DFT results

Crystal & Space group & System & expt. & Method & Remark & Result \\
\hline
BiZn2RhO5 & Pmmm & - & - & r2SCAN+rVV10 & - & D$_{calc}$ 7.84 g/cm^3; decomposition energy (negative if stable) 139 meV/atom; cohesive energy E$_c$ 4.14 eV per atom; DOS at the Fermi level 0.11 per eV per atom \\
iridium oxide & P4$_2$/mnm, tetragonal & (310)-oriented surface & - & r²SCAN & - & surface formation energy 2.27 J m-2 \\
Gd2Ag & I4/mmm & - & - & r²SCAN & - & bare Drude plasma energy 3.64 eV; minimum unscreened plasma energy over polarizations 2.64 eV; ħω of the lowest plasmon 11.85 eV; solar absorptance α$_s$ (opaque) 45 %; visible light transmittance of a 10 nm film 27 %; spectral width of the hyperbolic regime 0.00 eV \\
IrZn7Ge8As12P4 & P1 & - & - & r²SCAN & - & D$_{calc}$ 5.35 g/cm^3; decomposition energy (negative if stable) 89 meV/atom; cohesive energy E$_c$ 3.21 eV per atom; DOS at the Fermi level 0.18 per eV per atom \\
AlSiP & R3m, rhombohedral & - & - & r²SCAN & - & stiffness matrix element C$_{11}$ 171 GPa; stiffness matrix element C$_{12}$ 56.5 GPa; stiffness matrix element C$_{13}$ 40.7 GPa; stiffness matrix element C$_{33}$ 197 GPa; stiffness matrix element C$_{44}$ 45.4 GPa; stiffness matrix element C$_{14}$ 3.8 GPa \\
Rb$_2$YNpS$_4$ (rubidium yttrium neptunium sulfide) & P2/m, monoclinic & - & - & HSE06 & - & calculated smallest direct band-gap energy E$_g$,dir 2.02 eV \\
V$_4$C$_3$ (vanadium carbide) & Cmmm, orthorhombic & (110)-oriented surface, half a plane of C termination above 2 V & - & r²SCAN & - & directionally averaged tensile surface stress 0.3 N/m \\
C$_9$H$_{14}$Cl$_3$HgN & Ama2, orthorhombic & - & - & r2SCAN+rVV10 shifted to the HSE06 gap & - & direct absorption onset at α = 1 μm⁻¹ 4.46 eV; calculated absorption threshold measured from the band-gap energy 0.07 eV; direct absorption onset at α = 10 μm⁻¹ 4.88 eV; optical absorption coefficient for vertical transitions at a wavelength of 589 nm 0.00 per μm; ideal PCE at 0.5 μm absorber thickness (direct transitions only) 0.0 % \\
Gd2PtAl6Si4 & R-3m & 155Gd Mössbauer spectrum & - & r²SCAN & - & δ(Gd) relative to the SmPd$_3$ source 0.55 mm/s; Mössbauer quadrupole coupling of gadolinium 0.42 mm/s; gadolinium electric field gradient (V$_{zz}$) 0.95 ×10²¹ V/m²; EFG asymmetry parameter η at the Gd site 0.00 \\
magnesium orthovanadate & R-3m, rhombohedral & electrons & - & HSE06 with spin–orbit coupling & The electrons are so heavy that they may hop rather than move in bands, which the calculation assumes & 600 K Seebeck coefficient when doped to 1e+18 carriers per cubic centimeter -875 uV/K; 600 K Seebeck coefficient when doped to 1e+19 carriers per cubic centimeter -676 uV/K; 600 K Seebeck coefficient when doped to 1e+20 carriers per cubic centimeter -478 uV/K; 600 K Seebeck coefficient when doped to 1e+21 carriers per cubic centimeter -279 uV/K \\
amorphous Sn42Mg30Zr20Zn8 oxide & - & - & - & r2SCAN+rVV10 & a learned potential made the glass & material density 5.46 g/cm^3 \\
tin(II) phosphite & C2/m, monoclinic & - & SnHPO3 (Cc): volume 14.62 Å³/atom (295 K, diffraction) & r²SCAN & - & cell volume per atom 16.5 Å^3/atom \\
silicon dicarbide & Pbam, orthorhombic & - & - & r2SCAN+rVV10 & - & B$_0$ 235 GPa \\
SrSiN$_2$ & P2$_1$/c, monoclinic & hydrogen interstitial, in the growth that favours it most & - & r2SCAN with HSE06 band edges & - & E$_{form}$ (E$_F$ at midgap) 1.46 eV \\
Pb4SSeTe2 & I4/mmm & - & - & r²SCAN & - & cell volume per atom 31.7 Å^3/atom \\
SrNb$_8$O$_{14}$ (strontium niobium oxide) & Pbam, orthorhombic & - & - & HSE06 with spin–orbit coupling & - & σ/τ (undoped, 600 K) 0.0018 ×10¹⁸ per Ω m s; σ/τ (undoped, 900 K) 0.055 ×10¹⁸ per Ω m s \\
intermetallic MgAuIn & P-62m, hexagonal & - & - & r²SCAN & - & N(E$_F$) including spin-orbit coupling 0.29 per eV per atom \\
CdHg$_5$S$_4$Te$_2$ & P3m1, trigonal & +2% uniaxial strain along [11-20] & - & Stillinger-Weber (force field) & - & minimum optical phonon frequency ω$_{min}$ at the Γ point (imaginary modes negative) 23.28 1/cm \\
HgZn$_3$SeTe$_3$ & R3m, rhombohedral & at 3 GPa & - & HSE06 & - & cell volume per atom 27.4 Å^3/atom \\
Ti$_3$SnO$_8$ (titanium tin oxide) & P2, monoclinic & - & - & r²SCAN & - & vibrational frequency with the highest IR intensity 372 1/cm; integrated intensity of the strongest infrared absorption band 2500 km/mol; total integrated IR intensity 21495 km/mol; highest polar LO phonon frequency 827 1/cm \\
Zr4AuInC2 & P-6m2 & - & - & r²SCAN & - & volume-normalized absorption cross section of a small nanosphere in water (400–700 nm) 15 μm²/μm³; volume-normalized absorption cross section of a small nanosphere in water (700–1350 nm) 6.5 μm²/μm³ \\
MgFeAlCr$_3$O$_8$ & P1, triclinic & - & - & r2SCAN+U & - & hull distance 4 meV/atom; D$_{calc}$ 4.53 g/cm^3 \\
InAlF4 & C2/c & holes & - & HSE06 with spin–orbit coupling & - & 300 K Seebeck coefficient when doped to 1e+18 carriers per cubic centimeter 582 uV/K; 300 K Seebeck coefficient when doped to 1e+19 carriers per cubic centimeter 384 uV/K; 300 K Seebeck coefficient when doped to 1e+20 carriers per cubic centimeter 188 uV/K; 300 K Seebeck coefficient when doped to 1e+21 carriers per cubic centimeter 35 uV/K \\
Y$_6$P$_5$Se & C2/m, monoclinic & - & - & r²SCAN & - & B$_0$ 90 GPa \\